First-principles data

amorphous iron-cobalt-boron (39 at.% Fe, 28 at.% Co and 33 at.% B)
functional: r²SCAN
remark: a learned potential made the glass
harmonic lattice specific heat CV at 100 K: 0.218 kJ/(kg K)
harmonic lattice specific heat CV at 150 K: 0.326 kJ/(kg K)
harmonic lattice specific heat CV at 200 K: 0.399 kJ/(kg K)
harmonic lattice specific heat CV at 250 K: 0.448 kJ/(kg K)
harmonic lattice specific heat CV at 300 K: 0.481 kJ/(kg K)
harmonic lattice specific heat CV at 400 K: 0.523 kJ/(kg K)

cubic yttrium oxide in Ia-3, No. 206, (Al_Y–Al_Y) defect complex
functional: HSE
remark: the host may rearrange around Al_Y–Al_Y(+2)
association energy (Fermi level at the host's own trapped hole's level, isolated defects minus complex): -0.31 eV

SiP4H8 in P21/c
functional: r2SCAN+rVV10
C44: 5.5 GPa
C55: 4.9 GPa
C66: 3.9 GPa
C15: -0.9 GPa
C25: -0.1 GPa
C35: -0.9 GPa

tetragonal BaMgPF in P4/nmm, No. 129
functional: r²SCAN
in-plane (ab) hole effective mass: 0.63 m₀

triclinic GeSi15 in P1, No. 1
functional: r²SCAN
mean atoms-in-molecules (AIM) basin volume for Ge: 23.1 Å^3
mean atoms-in-molecules (AIM) basin volume for Si: 20.1 Å^3

NbP(101) [I41md]/Mg2GeO4(110) [Fd-3m]
functional: r2SCAN+rVV10
shortest interatomic distance across the interface: 1.95 Å
potential step due to the interface dipole: -0.41 eV

Ba3Pd2As4 in C2/m
functional: r2SCAN+rVV10
real part of the dielectric function at 633 nm: 8.1
ε″(633 nm): 13

tetragonal Ti3Pt4Sb4 in I-42m, No. 121, evaluated at temperature T = 300 K
functional: r²SCAN
cubic force at classical thermal amplitudes (% of harmonic): 15
percentage contribution of four-phonon processes to the scattering of heat-carrying phonons: 4
tunnelling contribution as a percentage of thermal conductivity: 1

triclinic CrV3Se6 in P-1, No. 2
functional: r²SCAN
magnetization M: 0.90 Bohr magnetons per atom

L12 TiIr3 in Pm-3m, at 2 GPa
functional: GGA-PBEsol
DOS within ~0.2 eV of EF: 0.676 states/eV per atom
average vF: 4.922 10⁵ m/s

chalcopyrite silver gallium selenide, under 3 GPa
functional: r²SCAN
remark: without LO-TO splitting
highest Γ-point phonon frequency: 260 1/cm
measured: AgGaSe2 (I-42d) at ambient pressure: highest zone-centre phonon 252.1 cm⁻¹ (polarised infrared spectroscopy)

orthorhombic TlSCN (thallium thiocyanate) in Pbcm, No. 57
functional: HSE
computed Eg: 2.68 eV

rhombohedral Ca8LaPd6 in R-3, No. 148
functional: r²SCAN
main component Vzz of the EFG tensor at La: 3.90 ×10²¹ V/m²
asymmetry parameter of the electric field gradient at La: 0.00
magnitude of the La quadrupole coupling constant: 19.4 MHz
highest-frequency La NQR line: 4.16 MHz
main component Vzz of the EFG tensor at Pd: 7.01 ×10²¹ V/m²
asymmetry parameter of the electric field gradient at Pd: 0.48

cubic Cd3ZnSe4 in P-43m, No. 215
functional: r²SCAN
ΔHf: -0.78 eV atom⁻¹

monoclinic CuMnGaS3 in Cm, No. 8
functional: r2SCAN and HSE06
clamped-ion dielectric permittivity ε(∞): 5.94
ε_ionic: 2.52
index of refraction (n): 2.44
optical birefringence: 0.038
normal-incidence reflectance below the band gap: 0.175
optical polarizability: 17.4 Å³ per formula unit

rhombohedral BaAl2Sb2O7 in R32, No. 155
functional: r2SCAN+rVV10
volume per atom: 16.9 Å3/atom

La(SeO4)Cl in C2/m
functional: r²SCAN
average Bader charge of La: 2.29 e
average Bader charge of Se: 3.05 e
average Bader charge of Cl: -0.72 e
average Bader charge of O: -1.16 e

triclinic Li3FeV(PO4)2(OH)2 in P1, No. 1
functional: r2SCAN+U shifted to the HSE06 gap
static refractive index n(0): 1.72
clamped-ion dielectric permittivity ε(∞): 2.96
optical constant n at 589 nm: 1.75
long-wavelength birefringence: 0.065
Δn(589 nm): 0.094
photon energy at which the direct absorption coefficient reaches 1 μm⁻¹: 3.43 eV

IrTe2–monolayer phosphorene interface
functional: r2SCAN+rVV10
energy per unit area to separate the interface into unrelaxed slabs: 0.335 J m-2
sheet-to-surface distance: 3.424 Å
contact work function: 5.091 eV
ΔE_vac on adding the sheet: -0.055 eV

cubic Hf3SiO8 in P-43m, No. 215, conduction-band electrons
functional: r2SCAN + spin-orbit coupling
Seebeck coefficient at 900 K and a carrier concentration of 1e+18 cm⁻³: -795 μV K⁻¹
Seebeck coefficient at 900 K and a carrier concentration of 1e+19 cm⁻³: -596 μV K⁻¹
Seebeck coefficient at 900 K and a carrier concentration of 1e+20 cm⁻³: -399 μV K⁻¹
Seebeck coefficient at 900 K and a carrier concentration of 1e+21 cm⁻³: -206 μV K⁻¹

trigonal Hf2Ru3Sn in P-3m1, No. 164
functional: GGA-PBEsol
C33: 358.8 GPa
C44: 118.6 GPa
polycrystalline Poisson's ratio ν (Hill average): 0.275
longitudinal wave velocity of the polycrystalline aggregate: 5.297 km s⁻¹
polycrystalline transverse sound velocity: 2.950 km s⁻¹
θD from elastic constants: 385.6 K

hexagonal CaNi3PtB in P6/mmm, No. 191
functional: r²SCAN
spectral reflectance R(λ) at 450 nm: 50 %
spectral reflectance R(λ) at 550 nm: 52 %
spectral reflectance R(λ) at 633 nm: 54 %
spectral reflectance R(λ) at 650 nm: 54 %

rhombohedral Ga6AlP6As in R3m, No. 160, neutral P_Ga (site 5 of 6), 42-site supercell, all Δμ = 0 relative to the elemental phases
functional: r²SCAN
formation enthalpy: 3.21 eV

orthorhombic Fr2VS2 in Ibam, No. 72
functional: r2SCAN+rVV10
average Bader charge of Fr: 0.76 e
average Bader charge of V: 1.23 e
average Bader charge of S: -1.38 e